B_Ge or B_Si at the Si0.5Ge0.5/Ge(001) heterointerface (2D concentration of 1.55×10¹⁴ atoms per cm²) was studied in HSE06 (remark: the alloy is an ordered stand-in), where its segregation energy relative to bulk germanium equals 0.03 eV, its segregation energy E_seg from the Si0.5Ge0.5 interior equals -0.13 eV and its transfer energy from bulk Ge to bulk Si0.5Ge0.5 equals 0.16 eV.
SnCu6O8 [Fm-3m] was studied in r²SCAN+U, where its ⟨V_Bader⟩(Cu) equals 13.9 Å^3, its ⟨V_Bader⟩(Sn) equals 10.1 Å^3 and its ⟨V_Bader⟩(O) equals 11.7 Å^3.
Pnnm PtO2(010) on Cmcm YBO3(100) was studied in r²SCAN+rVV10, where its work of separation W_sep equals 1.41 J/m2, its shortest film–substrate distance equals 2.07 Å and its potential step due to the interface dipole equals 2.48 eV.
Rh4HfSc3 [R-3m] was studied in r²SCAN, where its ⟨V_Bader⟩(Sc) equals 10.1 Å^3, its ⟨V_Bader⟩(Hf) equals 13.2 Å^3 and its ⟨V_Bader⟩(Rh) equals 22.7 Å^3.
Measurements on NiO2H2 (P-3m1) find an ordered moment of 2 μB (beta, brucite type, powder, for Ni, neutron diffraction). Within HSE06, beta-NiO2H2 is found to have a max abs(m) in Ni atomic spheres of 1.73 μB.
Within r²SCAN+rVV10, a HfSSe/WSe2 van der Waals heterostructure is found to have a binding energy Eb of 15.6 meV Å⁻², a d_interlayer of 3.50 Å and an interface dipole barrier of 0.0693 eV.
CaCrP2O8 [C2/m] was studied in r²SCAN+U (remark: has imaginary modes; may be too low, without LO-TO splitting), where its maximum phonon frequency equals 1183 cm^-1.
Within PBEsol+DMFT at 600 K with a fixed double counting, Co3Pd5 [Cmmm] (double counting: fixed, kelvin: 600) is found to have a spectral weight on magnetic ions normalised to the total at the poorer edge of the DMFT energy gap, assigned 0 if there is no gap or a broad band sets it of 0.00 % and an average long-lived magnetic moment of the Co atoms from DMFT of 1.90 μB.